Calculated properties

## Pd5Ge (C2/m, monoclinic), (001) slab, a half layer of Pd termination above Pd
r2SCAN results
outer atoms move out from slab middle (Pd): -0.17 Å

## Ba2Bi (I4/mmm), neutral Ba vacancy (8-fold site), 30-atom cell, Bi-rich
r2SCAN results
formation energy: -1.22 eV

## TmOI (P4/nmm)
r2SCAN+rVV10 results
volume: 22.6 Å³/atom
experiment: volume = 23.08 Å³/atom (diffraction)

## RbLiGaI3 (P21/m, monoclinic)
r2SCAN+rVV10 results
volume: 39.1 Å³/atom

## Ba2RhCu (P63/mmc, hexagonal)
r2SCAN+rVV10 results
nearest neighbours (Rh–Cu): 2.52 Å
nearest neighbours (Ba–Rh): 3.24 Å

## BaCa6O(PO4)4 (R-3m), holes
HSE06 + SOC results
remark: The holes are so heavy that they may hop rather than move in bands, which the calculation assumes
Seebeck coefficient at 600 K (doping 1e+18 per cm³): 819 μV/K
Seebeck coefficient at 600 K (doping 1e+19 per cm³): 621 μV/K
Seebeck coefficient at 600 K (doping 1e+20 per cm³): 422 μV/K
Seebeck coefficient at 600 K (doping 1e+21 per cm³): 217 μV/K

## TiMnRhPb (F-43m, cubic)
LDA results
elastic constant C44: 79.26 GPa
Poisson's ratio (Hill average): 0.334
longitudinal speed of sound in a polycrystal: 5.100 km/s
transverse speed of sound in a polycrystal: 2.544 km/s
elastic Debye temperature: 346.5 K

## Rb2Ag4S3 (C2/m, monoclinic), Ag self-interstitial (Ag(i)), at the defect's most favorable μ limit
r2SCAN with HSE06 band edges results
remark: further charges may be stable
formation energy with Fermi level at valence band top (charge +1): 0.55 eV